Simulation summary

According to OFR2, orthorhombic Ni3S in Cmcm (+1.5% biaxial strain in the (001) plane) has a DOS near EF (about ±0.2 eV) of 0.965 states/eV per atom.

At the r2SCAN level, huntite-type YbAl3(BO3)4 shows an energy above the convex hull of 0.0 meV atom⁻¹, a crystal binding energy relative to isolated atoms of 6.60 eV per atom, a crystallographic density Dx of 4.55 g/cm³ and a DFT+SOC formation energy of -3.022 eV per atom. As measured, it has a density of 4.574 g/cm³ (single crystal, X-ray density, X-ray diffraction).

According to PBEsol, orthorhombic Cr6FeCo5 in Immm has an a-axis length of 3.965 Å, a cell parameter along the b axis of 5.602 Å, a cell parameter along the c axis of 11.90 Å, a crystallographic density Dx of 8.323 g/cm³ and a mean NN distance of 2.422 Å.

At the rVV10 level, tetragonal TaNTe in P4/nmm shows a crystallographic density Dx of 9.091 g/cm³, a mean NN distance of 2.447 Å, an a-axis length of 3.605 Å, a cell parameter along the c axis of 9.068 Å and an avg. NN distance at the Ta site (4 neighbors) of 2.110 Å.

At the r2SCAN level, rhombohedral CoNiRhIr in R3m shows a magnitude of the Ni quadrupole coupling constant of 6.42 MHz and a position of the highest-frequency peak in the nickel NQR spectrum of 3.21 MHz.

At the r2SCAN level, Ag6HgF12 in R-3 shows a magnetic polarization J of 0.16 T and an electron spin polarisation at εF of -100 %.

According to HSE06, a (100) film of MgPt2In (about 8 Å thick ({110} on the underlying tetragonal axes)) has a work function φ of 4.1 eV.

According to r²SCAN+rVV10, an IrO2(110) contact to 1L WSSe (S side down) has a work per unit area to rigidly separate the interface of 0.652 J/m², an equilibrium interlayer distance deq of 2.059 Å, a WF of the contact of 6.057 eV and a ΔE_vac on adding the sheet of -1.473 eV.

According to PBEsol, GaAl2B2As5 in R3m has a strong-absorption onset (α = 10 μm⁻¹) of 2.211 eV, an optical reflectance for 589 nm light of 36.80 %, an index of refraction at 589 nm of 4.047, an optical constant k at λ = 589 nm of 0.376, an index of refraction at 193 nm of 1.332 and an optical constant k at λ = 193 nm of 2.808.

At the r²SCAN+U shifted to the HSE06 gap level, triclinic MgCrSF5 in P1 shows a long-wavelength refractive index of 1.50, an optical dielectric constant of 2.26, an index of refraction at 589 nm of 1.54, a birefringence in the long-wavelength limit of 0.189, a Δn at 589 nm of 0.225 and a threshold energy for direct absorption of 1 per micrometer of 2.67 eV.

According to r2SCAN, tetragonal Cr3FeCo4 in I4/mmm (remark: doubtful) has a net magnetization of 0.0 μB per atom.

At the r2SCAN level, tetragonal CaSiAs2 in I-42d shows a largest component of the Pockels tensor of 7.04 pm/V, a max. electro-optic FOM (n³r) of 213 pm/V and a largest n³r divided by the dielectric constant along the field of 5.44 pm/V.

At the r2SCAN level, tetragonal CdPb2SeTe2 in I-4m2 shows a minimum optical phonon frequency ω_min at the Γ point (imaginary modes negative) of -28.44 1/cm.

At the r2SCAN level, Nb3V3B4 in Amm2 shows an optical dielectric constant (real part, 633 nm) of 2.8 and an ε2 at 633 nm of 25.

According to r2SCAN, Hf3Mn2Cu in P4/mmm has an optical dielectric constant (real part, 633 nm) of -0.48 and an ε2 at 633 nm of 11.

According to r2SCAN, PbBi2Nb2O9 in Cmc21 has an energy above the convex hull of 0.0 meV atom⁻¹, a crystal binding energy relative to isolated atoms of 5.43 eV per atom, a crystallographic density Dx of 8.04 g/cm³ and a DFT+SOC formation energy of -2.069 eV per atom.

At the r2SCAN level, Ti3Zn2Sn in Cmmm shows a volume of 17 A^3/atom.

According to r²SCAN+rVV10 shifted to the HSE06 gap, tetragonal ordered Rb0.2K0.8I in I4/mmm has a long-wavelength refractive index of 1.72, an optical dielectric constant of 2.95, an index of refraction at 589 nm of 1.76, a birefringence in the long-wavelength limit of 0.000, a Δn at 589 nm of 0.000 and a reciprocal dispersive power of 27.

At the HSE06 level, orthorhombic Cu2HgGeSe2Te2 in Fmm2 (+1.6% biaxial strain in the (010) plane) shows a strain energy of 4.065 meV atom⁻¹ and an average in-plane stress (tensile positive) of 1.536 GPa.

At the r2SCAN level, orthorhombic Li2USe3 in Cmmm shows a size of the spin moment per uranium atom with spin-orbit interaction included of 1.85 Bohr magnetons.

At the BLYP level, monoclinic ordered ScAl0.5In1.5Te4 in C2/m (remark: doubtful: it includes the strain energy of another functional's geometry) shows an enthalpy of formation of -0.6 eV per atom.

According to PBEsol+D3(BJ), AlAsGeSe in P3m1 has a volume of 23 A^3/atom.

At the r2SCAN level, Ca2ZnWN4 in Pmn21 (remark: signs depend on the cell's orientation) shows a SHG coefficient d33 of -6.39 pm/V, a SHG coefficient d32 of 3.71 pm/V and a SHG coefficient d31 of 2.84 pm/V.

According to HSE06, tetragonal PbZrO4 in I41/a has a calculated minimum direct energy gap of 2.97 eV, a calculated energy gap including spin-orbit interaction of 3.00 eV and a calculated SOC-corrected minimum direct gap of 3.00 eV.

According to r2SCAN, FeNi2 in C2/m has a net magnetization of 1.5 μB per atom. When FeNi2 (alloy, Fm-3m) is measured, the saturation moment per atom is 1.444 μB (2 K, SQUID).

At the r2SCAN level, L10 CoPt in P4/mmm shows an enthalpy of formation of -0.1 eV per atom.

At the PBEsol level, the (100) surface of orthorhombic ScNi4Si in Cmmm (no spin) shows a work function φ of 4.4 eV.

At the r2SCAN level, scheelite-type SrZnF4 shows a static dielectric constant κ of 10.

According to r2SCAN, rhombohedral CaAu8Sn3 in R3m has a spectral width of the hyperbolic regime of 0.00 eV and a mean interband ε″ (800–2500 nm) of 56.

According to MACE-MPA-0 (machine-learned potential), tetragonal Mg3Co4Ga in P4/mmm has a minimum optical phonon frequency ω_min at the Γ point (imaginary modes negative) of 88.67 1/cm.

According to r²SCAN+U, MgMnO2 in R-3m has an enthalpy of formation of -2.5 eV per atom.

At the r2SCAN level, trigonal CaZn2F6 in P-31m shows a K0 of 84 GPa.